Calculated properties

At the r2SCAN+U level, NbVO4 (C2/m) shows an isochoric heat capacity CV at T = 50 K of 10.2 J/(mol K), an isochoric heat capacity CV at T = 100 K of 39.6 J/(mol K), an isochoric heat capacity CV at T = 200 K of 87.0 J/(mol K), an isochoric heat capacity CV at T = 298 K of 111.6 J/(mol K), an isochoric heat capacity CV at T = 600 K of 137.4 J/(mol K) and an isochoric heat capacity CV at T = 1000 K of 145.2 J/(mol K).
At the r2SCAN level, HfTa5Nb6 (Immm) shows an E above hull of 35 meV atom⁻¹, a cohesive energy of the solid of 7.03 eV atom⁻¹, a DOS at the Fermi level of 1.39 per eV per atom, a Sommerfeld constant without mass enhancement of 39.4 mJ/(mol K²), a volumetric mass density of 12.38 g/cm^3 and a formation energy per atom including spin-orbit coupling of 0.024 eV atom⁻¹.
According to r2SCAN, hexagonal La2O3 has a lowest optical phonon frequency at Γ (imaginary shown as negative) of 102.0 cm^-1, an αV/3 (300 K) of 13.29 ×10⁻⁶ K⁻¹, a basal-plane linear expansion coefficient α⊥ at 300 K of 11.28 ×10⁻⁶ K⁻¹, a CTE ∥ c at 300 K of 17.29 ×10⁻⁶ K⁻¹, a mean Gruneisen parameter ⟨γ⟩ (300 K) of 2.105 and an isobaric heat capacity at 300 K of 110.50 J/(mol K). Experimentally, it has a linear thermal expansion coefficient of 11.9 10⁻⁶/K (298 to 1053 K) and a heat capacity of 108.8 J/(mol K) (298.15 K, evaluated compilation).
According to r2SCAN, Ti4AuSi4 (C2/m) has an E above hull of 47 meV atom⁻¹, a cohesive energy of the solid of 5.20 eV atom⁻¹, a DOS at the Fermi level of 0.47 per eV per atom, a Sommerfeld constant without mass enhancement of 10.08 mJ/(mol K²), a volumetric mass density of 6.07 g/cm^3 and a formation energy per atom including spin-orbit coupling of -0.672 eV atom⁻¹.
At the PBEsol+DMFT level, Heusler HfCo2Sn (Fm-3m) shows an electronic heat capacity coefficient of 22.252 mJ/(mol K²).
At the r2SCAN+rVV10 level, Ca3Se2S (Immm) shows an isochoric heat capacity CV at T = 50 K of 36.0 J/(mol K), an isochoric heat capacity CV at T = 100 K of 93.0 J/(mol K), an isochoric heat capacity CV at T = 200 K of 130.8 J/(mol K), an isochoric heat capacity CV at T = 298 K of 141.0 J/(mol K), an isochoric heat capacity CV at T = 600 K of 147.6 J/(mol K) and an isochoric heat capacity CV at T = 1000 K of 148.8 J/(mol K).
At the r2SCAN, quasi-harmonic to first order, at constant pressure, with the electrons' part, if any level, LaSbSiO6 (P312) shows a CP (r²SCAN, T = 300 K) of 159.3 J/(mol K).
According to r2SCAN+rVV10, Ba3Zn2P4 (C2/m) has an isochoric heat capacity CV at T = 50 K of 77.4 J/(mol K), an isochoric heat capacity CV at T = 100 K of 148.5 J/(mol K), an isochoric heat capacity CV at T = 200 K of 198.0 J/(mol K), an isochoric heat capacity CV at T = 298 K of 211.5 J/(mol K), an isochoric heat capacity CV at T = 600 K of 221.4 J/(mol K) and an isochoric heat capacity CV at T = 1000 K of 223.2 J/(mol K).
At the r2SCAN level, Fe14NiIr (Cmmm) shows an E above hull of 8 meV atom⁻¹, a cohesive energy of the solid of 4.88 eV atom⁻¹, a DOS at the Fermi level of 0.48 per eV per atom, a Sommerfeld constant without mass enhancement of 17.9 mJ/(mol K²), a volumetric mass density of 8.97 g/cm^3 and a formation energy per atom including spin-orbit coupling of -0.063 eV atom⁻¹.
At the r2SCAN level, Zr2TiNi3PdAs4 (Pm) shows an E above hull of 56 meV atom⁻¹, a cohesive energy of the solid of 4.95 eV atom⁻¹, a DOS at the Fermi level of 0.21 per eV per atom, a Sommerfeld constant without mass enhancement of 5.5 mJ/(mol K²) and a volumetric mass density of 7.60 g/cm^3.
According to PBEsol+DMFT, a (010) slab of CoRhAs2 (P2_1/m) (7.0-Å-thick slab) has an electronic heat capacity coefficient of 11.760 mJ/(mol K²).
According to PBEsol+DMFT, FeAs (I4_1md) has an electronic heat capacity coefficient of 16.076 mJ/(mol K²).